Calculated properties

Formula, Space group, System, Functional, Remark, Result, lab value
Mn(SCN)2, C2/m, -, r²SCAN+rVV10, -, isochoric heat capacity (50 K) 33.6 J/(mol K); isochoric heat capacity (100 K) 73.5 J/(mol K); isochoric heat capacity (200 K) 112.0 J/(mol K); isochoric heat capacity (298 K) 129.5 J/(mol K); isochoric heat capacity (600 K) 151.2 J/(mol K); isochoric heat capacity (1000 K) 162.4 J/(mol K), -
Pd2Al, -, "(001) film, about 15 Å thick, with Pt for the outermost Pd", PBEsol+DMFT, -, electronic heat capacity coefficient γ 2.379 mJ/(mol K²), -
NiRhIrPd, P4mm, -, DFT-r2SCAN, -, energy above hull 51 meV/atom; cohesive energy 5.30 eV/atom; states at Fermi level 1.01 per eV per atom; unenhanced Sommerfeld coefficient 9.56 mJ/(mol K²); density 14.25 g/cm³; formation energy with spin-orbit coupling 0.022 eV/atom, -
CuMnSnS4, Imma, -, DFT-r2SCAN, -, isochoric heat capacity (50 K) 39.2 J/(mol K); isochoric heat capacity (100 K) 93.8 J/(mol K); isochoric heat capacity (200 K) 144.2 J/(mol K); isochoric heat capacity (298 K) 159.6 J/(mol K); isochoric heat capacity (600 K) 170.8 J/(mol K); isochoric heat capacity (1000 K) 172.9 J/(mol K), -
Y6Pd2Al, Immm, -, DFT-r2SCAN, -, energy above hull 4 meV/atom; cohesive energy 4.59 eV/atom; states at Fermi level 0.72 per eV per atom; unenhanced Sommerfeld coefficient 15.30 mJ/(mol K²); density 5.39 g/cm³, -
layered perovskite Sr2MoO4, -, uniaxial strain ε = -1% along [001], PBEsol+DMFT, -, electronic heat capacity coefficient γ 12.852 mJ/(mol K²), "Sr2MoO4 (I4/mmm): Sommerfeld coefficient = 11.97 mJ/(mol K²) (below 10 K, by heat-pulse calorimetry, on a polycrystal)"
B1 hafnium(IV) carbide (HfC), -, -, DFT-PBEsol, -, mean linear thermal expansion coefficient at 300 K 5.267 10⁻⁶/K; mean Grüneisen parameter at 300 K 1.577; heat capacity at constant pressure at 300 K 37.92 J/(mol K); entropy at 298.15 K 39.14 J/(mol K), "linear thermal expansion coefficient = 6.6 10⁻⁶/K (mean), heat capacity = 37.28 J/(mol K) (295.35 K, zone-refined), standard entropy = 41.173 J/(mol K) (298 K)"
Sr4Cu3Mn2O4Se4, C222, -, DFT-r2SCAN, -, energy above hull 38 meV/atom; cohesive energy 4.60 eV/atom; states at Fermi level 0.07 per eV per atom; unenhanced Sommerfeld coefficient 2.5 mJ/(mol K²); density 5.83 g/cm³, -
CoPtSi, F-43m, -, DFT-PBEsol, -, lowest optical phonon at the zone centre (negative if imaginary) 231.8 cm⁻¹; mean linear thermal expansion coefficient at 300 K 7.237 10⁻⁶/K; mean Grüneisen parameter at 300 K 1.754; heat capacity at constant pressure at 300 K 67.77 J/(mol K); entropy at 298.15 K 81.57 J/(mol K), -
NiVO4, P2/c, at 3 GPa, PBEsol+DMFT, -, electronic heat capacity coefficient γ 31.530 mJ/(mol K²), -
Nb3W5, Im-3m, -, PBEsol+DMFT, -, electronic heat capacity coefficient γ 8.936 mJ/(mol K²), -
NbCo2, P63/mmc, -, PBEsol+DMFT, -, electronic heat capacity coefficient γ 15.783 mJ/(mol K²), "NbCo2 (MgCu2 type, Fd-3m): Sommerfeld coefficient = 18.9 mJ/(mol K²)"
scheelite-type NH4TcO4, -, -, r²SCAN+rVV10, -, isochoric heat capacity (50 K) 35 J/(mol K); isochoric heat capacity (100 K) 71 J/(mol K); isochoric heat capacity (200 K) 114 J/(mol K); isochoric heat capacity (298 K) 136 J/(mol K); isochoric heat capacity (600 K) 175 J/(mol K); isochoric heat capacity (1000 K) 203 J/(mol K), -
IrZn6, Cmmm, -, DFT-r2SCAN, -, energy above hull 23 meV/atom; cohesive energy 2.47 eV/atom; states at Fermi level 0.29 per eV per atom; unenhanced Sommerfeld coefficient 4.83 mJ/(mol K²); density 9.35 g/cm³; formation energy with spin-orbit coupling -0.184 eV/atom, -
TaRhCu4, F-43m, -, PBEsol+DMFT, -, electronic heat capacity coefficient γ 3.696 mJ/(mol K²), -
HfCuSi2, P4/nmm, -, DFT-r2SCAN, -, energy above hull 8 meV/atom; cohesive energy 5.37 eV/atom; states at Fermi level 0.34 per eV per atom; unenhanced Sommerfeld coefficient 3.24 mJ/(mol K²); density 8.22 g/cm³; formation energy with spin-orbit coupling -0.474 eV/atom, -
CeFe2Al10, Cmcm, -, "r²SCAN+DMFT at 600 K with a fixed double counting and no 4f levels on trivalent Ce, paramagnetic", -, "paramagnet's gap by DMFT 0.0 eV; instantaneous local moment by DMFT 1.651 μB; mass enhancement by DMFT 1.16; lasting local moment by DMFT 0.16 μB; electronic heat capacity coefficient γ by DMFT, per formula unit 10.2 mJ/(mol K²)", "Sommerfeld coefficient = 14 mJ/(mol K²) (towards 0 K, from the heat capacity, on a polycrystal); CeFe2Al10 (phase not stated): optical gap = 0.06 eV (single crystal, 10 K, c-f hybridization gap, from shoulder or peak in optical conductivity, approximate, polarized optical reflectivity)"
Y5RuRh4, P4/mmm, -, DFT-r2SCAN, -, energy above hull 4 meV/atom; cohesive energy 5.64 eV/atom; states at Fermi level 0.36 per eV per atom; unenhanced Sommerfeld coefficient 8.6 mJ/(mol K²); density 8.01 g/cm³, -
Pd4Pt4Te, I4/mmm, -, DFT-r2SCAN, -, energy above hull 48 meV/atom; cohesive energy 4.69 eV/atom; states at Fermi level 0.87 per eV per atom; unenhanced Sommerfeld coefficient 18.45 mJ/(mol K²); density 15.67 g/cm³; formation energy with spin-orbit coupling -0.079 eV/atom, -
TiSi4C5, Imm2, -, PET-OMAD-S (machine-learned potential), -, lowest optical phonon at the zone centre (negative if imaginary) 165.1 cm⁻¹; mean linear thermal expansion coefficient at 300 K 1.865 10⁻⁶/K; mean Grüneisen parameter at 300 K 0.489; heat capacity at constant pressure at 300 K 149.1 J/(mol K); entropy at 298.15 K 108.6 J/(mol K), -
chalcopyrite magnesium silicon arsenide (MgSiAs2), -, -, "r²SCAN, quasi-harmonic to first order, at constant pressure, with the electrons' part, if any", -, heat capacity at constant pressure at 300 K by r2SCAN 88.8 J/(mol K), -
ErPd3S4, Pm-3n, -, DFT-r2SCAN, -, energy above hull 18 meV/atom; states at Fermi level 0.42 per eV per atom; unenhanced Sommerfeld coefficient 7.92 mJ/(mol K²); density 6.94 g/cm³, -
La2Ag, I4/mmm, -, DFT-r2SCAN, -, cohesive energy 3.76 eV/atom; states at Fermi level 0.98 per eV per atom; unenhanced Sommerfeld coefficient 6.90 mJ/(mol K²); density 6.77 g/cm³, -
Sr2RhPdIn4, Amm2, -, DFT-r2SCAN, -, energy above hull 0.0 meV/atom; cohesive energy 3.49 eV/atom; states at Fermi level 0.43 per eV per atom; unenhanced Sommerfeld coefficient 8.00 mJ/(mol K²); density 7.18 g/cm³, -
NiPtP, P21/m, -, DFT-r2SCAN, -, energy above hull 79 meV/atom; cohesive energy 5.01 eV/atom; states at Fermi level 0.42 per eV per atom; unenhanced Sommerfeld coefficient 2.94 mJ/(mol K²); density 11.64 g/cm³; formation energy with spin-orbit coupling -0.420 eV/atom, -
Ta4AlC3, P63/mmc, -, DFT-r2SCAN, -, isochoric heat capacity (50 K) 31.2 J/(mol K); isochoric heat capacity (100 K) 80.0 J/(mol K); isochoric heat capacity (200 K) 126.4 J/(mol K); isochoric heat capacity (298 K) 153.6 J/(mol K); isochoric heat capacity (600 K) 184.8 J/(mol K); isochoric heat capacity (1000 K) 193.6 J/(mol K), "heat capacity = 185 J/(mol K) (β, ceramic, 298 K)"
beta-Ti3Au, Pm-3n, -, PBEsol+DMFT, -, electronic heat capacity coefficient γ 10.656 mJ/(mol K²), -
VGaO2, R-3m, -, PBEsol+DMFT, -, electronic heat capacity coefficient γ 12.528 mJ/(mol K²), -
Sr4FePtO8, Cmmm, -, r²SCAN+U, -, vibrational entropy (50 K) 25 J/(mol K); vibrational entropy (100 K) 98 J/(mol K); vibrational entropy (200 K) 241 J/(mol K); vibrational entropy (298 K) 350 J/(mol K); vibrational entropy (600 K) 573 J/(mol K); vibrational entropy (1000 K) 746 J/(mol K), -
LiCaBi, Pnma, -, r²SCAN+rVV10, -, vibrational entropy (50 K) 15.6 J/(mol K); vibrational entropy (100 K) 40.8 J/(mol K); vibrational entropy (200 K) 79.5 J/(mol K); vibrational entropy (298 K) 106.2 J/(mol K); vibrational entropy (600 K) 156.3 J/(mol K); vibrational entropy (1000 K) 194.1 J/(mol K), -
Mg14VZn, Amm2, -, DFT-r2SCAN, -, energy above hull 57 meV/atom; cohesive energy 1.84 eV/atom; states at Fermi level 0.33 per eV per atom; unenhanced Sommerfeld coefficient 12.5 mJ/(mol K²); density 2.22 g/cm³, -
glassy W60Zr24B16, -, -, DFT-r2SCAN, a learned potential made the glass, states at Fermi level 0.64 per eV per atom; bare Sommerfeld coefficient 1.8 ×10⁻⁴ k_B/K per atom, -